Computed values

[PBEsol+DMFT] lanthanum cobalt platinum germanide La2CoPtGe4 (Amm2): Sommerfeld coefficient γ = 9.864 mJ/(mol K²)
[r²SCAN, harmonic] intermetallic Sc2CoCuSn2 (P-4m2): DFT (r2SCAN) vibrational entropy at T = 298 K = 198.6 J/(mol K), r2SCAN wavenumber of the highest optical mode at Γ excluding the non-analytical term = 238 cm^-1, largest imaginary phonon frequency (r2SCAN, given as negative, 0 if none) = 0 cm^-1, minimum optical phonon frequency at q = 0 (r2SCAN, imaginary given as negative) = 112 cm^-1, r2SCAN phonon frequency averaged over all modes = 163 cm^-1, r2SCAN ZPE = 30.4 meV/atom
[PBEsol+DMFT] intermetallic Y3Co3Sn (Cmcm): Sommerfeld coefficient γ = 29.827 mJ/(mol K²)
[r²SCAN+rVV10] lanthanum yttrium telluride La2YTe3 (Immm): ΔE_hull = 19 meV/atom, atomisation energy per atom = 5.12 eV per atom, density of states at the Fermi level = 0.65 per eV per atom, bare linear specific-heat coefficient γb = 9.12 mJ/(mol K²), volumetric mass density = 6.46 g/cm³, heat of formation with spin-orbit effects included = -1.727 eV per atom
[PBEsol+DMFT] 1T-NbTe2: Sommerfeld coefficient γ = 5.535 mJ/(mol K²) [experiment: NbTe2 (C2/m): Sommerfeld coefficient = 3 mJ/(mol K²)]
[PET-OMAD-S (machine-learned potential)] barium selenide BaSe (P6_3/mmc): absolute entropy at 298.15 K = 93.04 J/(mol K) [experiment: BaSe (Fm-3m): standard entropy = 89.6 J/(mol K) (298 K)]
[PBEsol+DMFT] titanium boride TiB (Pnma): Sommerfeld coefficient γ = 2.674 mJ/(mol K²) [experiment: Sommerfeld coefficient = 2.96 mJ/(mol K²)]
[r²SCAN+rVV10] C8H10K2N2Zn (C2/c): constant-volume heat capacity at 50 K = 92 J/(mol K), constant-volume heat capacity at 100 K = 186 J/(mol K), constant-volume heat capacity at 200 K = 288 J/(mol K), constant-volume heat capacity at 298 K = 338 J/(mol K), constant-volume heat capacity at 600 K = 412 J/(mol K), constant-volume heat capacity at 1000 K = 465 J/(mol K)
[r²SCAN] intermetallic Mg6PdCu (I4/mmm): ΔE_hull = 41 meV/atom, atomisation energy per atom = 2.49 eV per atom, density of states at the Fermi level = 0.28 per eV per atom, bare linear specific-heat coefficient γb = 5.36 mJ/(mol K²), volumetric mass density = 3.49 g/cm³
[PBEsol+DMFT] B2 RuHf (Pm-3m): Sommerfeld coefficient γ = 0.934 mJ/(mol K²)
[r²SCAN+rVV10] BaAg2Bi2 (P4/nmm): ΔE_hull = 18 meV/atom, atomisation energy per atom = 3.20 eV per atom, density of states at the Fermi level = 0.31 per eV per atom, bare linear specific-heat coefficient γb = 3.65 mJ/(mol K²), volumetric mass density = 8.89 g/cm³, heat of formation with spin-orbit effects included = -0.457 eV per atom
[r²SCAN+U+rVV10] MnI2 (P-3m1): vibrational entropy at 50 K = 27.3 J/(mol K), vibrational entropy at 100 K = 64.5 J/(mol K), vibrational entropy at 200 K = 111.6 J/(mol K), vibrational entropy at 298 K = 140.4 J/(mol K), vibrational entropy at 600 K = 192.0 J/(mol K), vibrational entropy at 1000 K = 230.1 J/(mol K)
[PBEsol+DMFT] intermetallic WCo2Ni (I-4m2): Sommerfeld coefficient γ = 16.484 mJ/(mol K²)
[r²SCAN] TaRh2Pt (P4/mmm): ΔE_hull = 0.0 meV/atom, atomisation energy per atom = 6.85 eV per atom, density of states at the Fermi level = 0.68 per eV per atom, bare linear specific-heat coefficient γb = 6.40 mJ/(mol K²), volumetric mass density = 16.35 g/cm³, heat of formation with spin-orbit effects included = -0.722 eV per atom
[GGA-PBEsol] 2H-Si: average linear thermal expansion coefficient at 300 K = 1.917 ppm/K, thermodynamic Grüneisen parameter γth at 300 K = 0.326, heat capacity at constant pressure (300 K) = 20.00 J/(mol K), absolute entropy at 298.15 K = 19.89 J/(mol K) [experiment: Si (Fd-3m): linear thermal expansion coefficient = 2.6 10⁻⁶/K (substrate), Grüneisen parameter = 0.44 (single crystal, 300 K), heat capacity = 20 J/(mol K) (300 K), standard entropy = 18.81 J/(mol K) (298.15 K, evaluated compilation)]
[r²SCAN+U, quasi-harmonic to first order, at constant pressure, with the electrons' part, if any] Cr4SiS8 (F-43m): CP (r²SCAN+U, T = 300 K) = 283 J/(mol K)
[r²SCAN] intermetallic CoRuRh6 (P4/mmm): ΔE_hull = 27 meV/atom, atomisation energy per atom = 5.44 eV per atom, density of states at the Fermi level = 0.95 per eV per atom, bare linear specific-heat coefficient γb = 18.00 mJ/(mol K²), volumetric mass density = 12.01 g/cm³
[r²SCAN+rVV10] barium silver gold phosphide Ba2AgAuP2 (P-6m2): ΔE_hull = 1 meV/atom, atomisation energy per atom = 4.05 eV per atom, density of states at the Fermi level = 0.018 per eV per atom, bare linear specific-heat coefficient γb = 0.24 mJ/(mol K²), volumetric mass density = 6.95 g/cm³, heat of formation with spin-orbit effects included = -0.967 eV per atom
[r²SCAN] intermetallic Sc2Hf2Ag (I4/mmm): ΔE_hull = 54 meV/atom, atomisation energy per atom = 4.79 eV per atom, density of states at the Fermi level = 0.96 per eV per atom, bare linear specific-heat coefficient γb = 11.25 mJ/(mol K²), volumetric mass density = 8.43 g/cm³, heat of formation with spin-orbit effects included = -0.067 eV per atom
[r²SCAN] niobium vanadium copper silicide NbVCu2Si4 (P4mm): ΔE_hull = 22 meV/atom, atomisation energy per atom = 5.08 eV per atom, density of states at the Fermi level = 0.16 per eV per atom, bare linear specific-heat coefficient γb = 3.04 mJ/(mol K²), volumetric mass density = 6.01 g/cm³
[PBEsol+DMFT] LuCoSi (P4/nmm): Sommerfeld coefficient γ = 6.258 mJ/(mol K²)
[GGA-PBEsol] ScOF (Pnma): lowest ω_opt(Γ) (< 0 if imaginary) = 124.8 cm^-1, average linear thermal expansion coefficient at 300 K = 9.574 ppm/K, thermodynamic Grüneisen parameter γth at 300 K = 1.377, heat capacity at constant pressure (300 K) = 59.52 J/(mol K), absolute entropy at 298.15 K = 51.87 J/(mol K)
[r²SCAN+rVV10] Si26.4B7.4Al3.4O50.2N12.6 glass (remark: a learned potential made the glass): S_vib at T = 300 K = 1.54 k_B per atom, zero-point vibrational energy (ZPVE) = 110 meV/atom
[PBEsol+DMFT] erbium iron boride ErFe2B2 (I4/mmm): Sommerfeld coefficient γ = 22.170 mJ/(mol K²)